First-principles data

With r²SCAN+rVV10 with HSE06 band edges, we obtain for sulfur on the fluorine site (SF) in BaSb2F12 (P-1) (Wyckoff position 2i (0.24, 0.4, 0.55), at the chemical potential limit that most favours the defect) (remark: further charges may be stable) a formation energy with Fermi level at valence band top (charge +3) of -6.15 eV, a formation energy with Fermi level at valence band top (charge +2) of -4.06 eV, a formation energy with Fermi level at valence band top (charge +1) of -1.93 eV, a formation energy with Fermi level at valence band top (charge 0) of 1.92 eV and a formation energy with Fermi level at valence band top (charge -1) of 7.71 eV.

Calculations on GeSi2N4 (P-3m1) with r²SCAN yield a density of 4.30 g/cm³ and a cohesive energy of 5.41 eV/atom.

Calculations on Hf2TiFe3 (P4/mmm) with r²SCAN yield a net moment of 0.0 μB per atom.

With r²SCAN+rVV10, we obtain for MnAl2Te4 (I-42m) a shear modulus of 17 GPa and a Young's modulus of 45 GPa.

Calculations on Sn2SeS3 (R-3m) (-1.2% biaxial strain in the (0001) plane) with SCAN+rVV10 yield an energy relative to the unstrained cell of 2.331 meV/atom and a mean in-plane stress, positive in tension of -1.243 GPa.

With PBEsol, we obtain for ordered InP0.25Sb0.75 (P3m1) a volume of 32 Å³ per atom.

Calculations on negative charge carriers (e⁻) in MgZr(SO4)3 (R3c) with r²SCAN + spin-orbit coupling (remark: The electrons are so heavy that they may hop rather than move in bands, which the calculation assumes) yield a Seebeck coefficient at 900 K (doping 1e+18 per cm³) of -784 μV/K, a Seebeck coefficient at 900 K (doping 1e+19 per cm³) of -585 μV/K, a Seebeck coefficient at 900 K (doping 1e+20 per cm³) of -386 μV/K and a Seebeck coefficient at 900 K (doping 1e+21 per cm³) of -185 μV/K.

With r²SCAN, we obtain for Sc4Pd3Au (R-3m) a permittivity at 633 nm (ε1) of -5.1 and a permittivity at 633 nm (ε2) of 5.2.

With r²SCAN, we obtain for MnPd3 (Fm-3m) an electrons per atom (filled shells, Mn 3d) of 5.4, a band centre from the Fermi level (filled shells, Mn 3d) of -3.08 eV, an electrons per atom (filled shells, Pd 4d) of 9.4 and a band centre from the Fermi level (filled shells, Pd 4d) of -2.53 eV.

Calculations on TlCdSbCl6 (P312) with r²SCAN+rVV10 yield an electron mass (in the ab plane) of 1.3 m_e and an electron mass (along c) of 0.98 m_e.

Calculations on tantalum on the vanadium site (Ta(V)) in CaV2O5 (Pmmn) (on 1 of 8 sublattice sites) with PBEsol yield a substitution energy of -0.2 eV.

With LDA (VWN), we obtain for Ba2Ag2S2Se (C2/m) a theoretical band gap of 0.9 eV.

With r²SCAN+U+rVV10, we obtain for Bi2FeF8 (C2/m) a sizes of spin moments (with spin-orbit coupling, Fe) of 3.52 μB.

Calculations on the (10-10) facet of hexagonal YGaO3 (P63cm) (outermost layer O, subsurface YGaO, O and YGaO3) with r²SCAN yield a surface energy of 1.1 J/m².

With r²SCAN, we obtain for LiMgIrO4 (Imma) an electron density of states mass of 7.0 m_e, an effective density of conduction states at 300 K of 4.7e+20 per cm³, a distance to the next conduction band of its spin of 0.10 eV, a hole mass of 1.6 m_e, a hole density of states mass of 5.4 m_e and an effective density of valence states at 300 K of 3.1e+20 per cm³.

In the lab, KHF2 (I4/mcm) shows a volume of 13.68 Å³/atom (diffraction). With BLYP, we obtain for alpha-KHF2 a volume of 15 Å³ per atom.

Calculations on Cu8O7 (Cm) (temperature: 300 K) with r²SCAN yield a median free path (heat carriers) of 46 nm, a median speed (heat carriers) of 3.2 km/s and a median lifetime (heat carriers) of 14 ps.

Calculations on Sc2NS (P63/mmc) with r²SCAN yield a field gradient's asymmetry (S) of 0.00, a quadrupole coupling size (S) of 5.23 MHz and a highest NQR line (S) of 2.62 MHz.

Calculations on Cs2TlMo3F12 (C2/m) with r²SCAN+U yield a theoretical least direct gap of 3.61 eV and a theoretical band gap with spin-orbit coupling of 3.43 eV.

Calculations on BiGaWO6 (P312) with SCAN+rVV10 yield an energy of formation of -2.0 eV per atom.

With r²SCAN, we obtain for V8Ru3Pd (P4/mmm) (remark: doubtful) an elastic constant C44 of 103.9 GPa, a Poisson's ratio (Hill average) of 0.304, a longitudinal speed of sound in a polycrystal of 6.527 km/s, a transverse speed of sound in a polycrystal of 3.466 km/s and an elastic Debye temperature of 484.8 K.

With G₀W₀@HSE06, we obtain for Sr4Bi2O (I4mm) a least direct gap by G0W0 from HSE06 of 2.09 eV and an excess of the least direct gap over the band gap by G0W0 from HSE06 of 0.12 eV.

With r²SCAN, we obtain for ZrCuGe (Pnma) a resistivity rise at 300 K of 0.36 % per K, a resistivity at 77 K of 5.1 μΩ cm, a resistivity of 8nm wire along best of three axes at 300 K of 37 μΩ cm, a current weighted mean free path at 300 K of 6.0 nm, a Drude lifetime at 300 K of 14 fs and an electronic thermal conductivity by Wiedemann Franz at 300 K of 21 W/(m K).

Calculations on C12H12Eu2O16 (P-1) with r²SCAN+rVV10 yield an energy above hull of 105 meV/atom, a cohesive energy of 5.21 eV/atom and a density of 2.77 g/cm³.

Calculations on PtNi2Ga (P4/mmm) with PBEsol (remark: without LO-TO splitting) yield a top optical phonon of 256 cm⁻¹.

Calculations on YRh2Ga2 (P4/nmm) with PET-OMAD-S (machine-learned potential) yield an energy of formation of -0.8 eV per atom.

Calculations on NiPSe4 (C2/m) with r²SCAN+rVV10 yield a reflectance (450 nm) of 40 %, a reflectance (550 nm) of 39 %, a reflectance (633 nm) of 40 % and a reflectance (650 nm) of 41 %.

With r²SCAN, we obtain for LiSrHg2F8 (P-1) a nearest neighbours (Li–F) of 1.89 Å, a nearest neighbours (Hg–F) of 2.15 Å and a nearest neighbours (Sr–F) of 2.44 Å.

Calculations on TlNO3-II with r²SCAN yield a nearest neighbours (N–O) of 1.24 Å and a nearest neighbours (Tl–O) of 2.84 Å.

Calculations on the 119Sn Mössbauer spectrum of InSn2Sb3 (I4/mmm) with r²SCAN+rVV10 yield an isomer shift against CaSnO3 or SnO2 (Sn) of 2.49 mm/s and a quadrupole splitting (Sn) of 0.04 mm/s.

Calculations on holes in Ag2BeSnSe4 (I-42m) with r²SCAN + spin-orbit coupling (remark: The undoped crystal's own electrons and holes change the coefficient by 10 μV/K or more up to 10¹⁸ per cm³ at 300 K, up to 10¹⁹ at 600 K and up to 10²⁰ at 900 K, and the second set's often at heavier doping and lower temperature too. Those values, of which some even have their sign reversed, hang on the gap, and on giving electrons and holes the same relaxation time. r2SCAN usually makes a gap too narrow. HSE06 gives these bands a gap of 0.64 eV) yield a highest power factor over relaxation time (300 K) of 16 ×10¹⁰ W/(m K² s), a highest power factor over relaxation time (600 K) of 39 ×10¹⁰ W/(m K² s) and a highest power factor over relaxation time (900 K) of 54 ×10¹⁰ W/(m K² s).

Calculations on the (1 1 1) facet of L12-ordered Fe3Pt with r²SCAN yield a work function of 4.9 eV.